Computed values

| crystal | symmetry | method | remark | ΔE_f [eV/atom] | experimental value |
|---|---|---|---|---|---|
| SnSc4O | C2/c | r2SCAN | - | -1.30 | - |
| Cs2Sb4O7 | P-1 | r2SCAN | - | -1.55 | - |
| MnZrTaO6 | P42nm | r2SCAN+U | - | -3.04 | - |
| CuKBr3 | P21/c | r2SCAN+U+rVV10 | - | -1.07 | - |
| TlPb4Se5 | I4/m | r2SCAN | - | -0.59 | - |
| BiAu10Ba | Pmmm | r2SCAN | - | -0.22 | - |
| ordered PbS0.25Se0.75 | Cmmm | LDA | - | -0.55 | - |
| Co4BaO5 | I-4 | r2SCAN | - | -1.42 | - |
| WVO5 | Pmn21 | r2SCAN+U | - | -2.26 | - |
| Fe15Ni | Pm-3m | r2SCAN | - | -0.03 | - |
| LaYRu4 | R3m | r2SCAN | - | -0.16 | - |
| beta-tungsten oxide (W10O29) | - | r2SCAN0 | - | -2.20 | formation enthalpy -16200 kJ/mol for W20O58 (monoclinic) |
| TiLaSbO6 | P312 | LAK | doubtful: it includes the strain energy of another functional's geometry | -2.98 | - |
| IrCoSi | P4/nmm | r2SCAN | - | -0.37 | - |
| Ti2WS5Te | P3m1 | rVV10 | - | -1.01 | - |
| Nd2CoN3 | Immm | r2SCAN | - | -1.08 | - |
| MoTaSe4 | C2/m | MS-B86bl | doubtful: it includes the strain energy of another functional's geometry | -0.65 | - |
| Al3Rh2 | P-3m1 | HSE06 | - | -1.01 | - |
| Ba2Cu2FeF12 | P-1 | r2SCAN+U | - | -2.90 | - |
| Rb2CrNpS4 | P2/m | r2SCAN+rVV10 | - | -1.50 | - |
| Ni2PtCo3Fe4 | Amm2 | HSE06 | doubtful: it includes the strain energy of another functional's geometry | -0.17 | - |
| Zn12ZrHfY2 | P-6m2 | MACE-MPA-0 (machine-learned potential) | - | -0.28 | - |
| Ag8GeS6 | Pna21 | PBEsol | it relaxed far from the starting structure | -0.14 | formation enthalpy -288 kJ/mol (at 298 K, by electromotive force measurements) |
| Zn6Ni5Co | Cmmm | r2SCAN | - | -0.20 | - |